First-principles data

[PET-OMAD-S (machine-learned potential)] rhombohedral CdZnC2O6 (space group R-3, #148): atomic volume = 10 Å3/atom
[GFN1-xTB (tight binding)] trigonal Al2Ga4P3As3 (space group P3m1, #156), +0.5% uniaxial strain along [11-20]: E_strain = 0.141 meV atom⁻¹, uniaxial stress σ (positive in tension) = 0.425 GPa
[r2SCAN+rVV10] monoclinic AlBeLuC2 (space group P2/m, #10): atomic volume = 11 Å3/atom
[r2SCAN meta-GGA] hexagonal AgMgCa (space group P-62m, #189): ρ = 3.84 g cm⁻³, decomposition energy (negative if stable) = 9 meV atom⁻¹, energy of cohesion = 2.48 eV per atom, D(E_F) = 0.52 per eV per atom
[HSE06 hybrid DFT] rhombohedral YBr3 (space group R-3, #148): calculated energy gap = 5.0 eV
[two-component LDA] SrZn2 (space group I41/amd): bulk positron lifetime = 226 ps
[r2SCAN+rVV10] hexagonal Eu2IF3 (space group P63/mmc, #194): magnetic moment per atom = 2.3 μ_B/atom
[DFT (PBEsol)] orthorhombic Ru2Ti (space group Cmmm, #65): DOS within ~0.2 eV of E_F = 1.163 states/eV per atom, shear modulus (VRH average) = 74.70 GPa, E_VRH = 203.5 GPa, isotropic Poisson ratio (VRH) = 0.362, isotropic aggregate V_P = 5.924 km/s, v_t (polycrystal) = 2.752 km/s
[r2SCAN meta-GGA] tetragonal MnCoRb2O4 (space group I-4, #82): formation energy per atom = -1.7 eV per atom
[r2SCAN+rVV10] orthorhombic Cr2La2N3F3 (space group Pmc21, #26): ρ = 6.39 g cm⁻³, decomposition energy (negative if stable) = 234 meV atom⁻¹, energy of cohesion = 5.63 eV per atom
[PBE+D3] BaCuB2O5 (space group C2): highest spin moment of any atom = 0.600 Bohr magnetons
[PBEsol+D3(BJ)] tetragonal Zn2CuO3 (space group I4/mmm, #139): magnetic moment per atom = 0.0 μ_B/atom
[r2SCAN+rVV10] monoclinic FeCoS4 (space group P21/c, #14): maximum local magnetic moment = 0.99 Bohr magnetons, saturation magnetic polarisation J_s = 0.14 T, unsigned degree of spin polarisation at E_F = 100 %, energy gain of the FM state over the most stable alternative spin configuration = 13 meV per magnetic atom
[r2SCAN, quasi-harmonic to first order] filled skutterudite LaOs4P12 (space group Im-3): mean linear thermal expansion coefficient at 300 K from r2SCAN = 6.3 10⁻⁶/K, r²SCAN mean coefficient of linear thermal expansion (CLTE) between 300 and 1000 K = 7.2 10⁻⁶/K, r2SCAN Grüneisen parameter γ at 300 K = 1.52, r2SCAN thermal pressure coefficient at 300 K = 3.41 MPa/K
[r2SCAN meta-GGA] hexagonal SiC (space group P63/mmc, #194): ρ = 4.005 g cm⁻³, average nearest-neighbor distance = 2.026 angstrom, length of lattice vector a = 2.857 angstrom, c-axis length = 4.702 angstrom, minimum Si–neighbor distance d_min = 2.026 angstrom [experiment: SiC (mixed 4H and 6H, P63mc): density = 3.21 g/cm³ (ceramic, sintered with 1.5 wt% C added, about 0.6 wt% O in powder)]
[DFT (PBEsol)] Pt (space group Fm-3m), -1.2% biaxial strain in the (001) plane: DOS within ~0.2 eV of E_F = 1.740 states/eV per atom, average band velocity magnitude at E_F = 4.393 10⁵ m/s, Drude plasma energy ħω_p averaged over directions = 8.999 eV, ω_p (basal plane) = 9.022 eV, ħω_p,c = 8.955 eV, bulk resistivity × MFP, directional mean = 3.449 10⁻¹⁶ Ω m² [experiment: unstrained Pt (Fm-3m): plasma energy = 5.15 eV (Drude fit by eye to infrared optical constants)]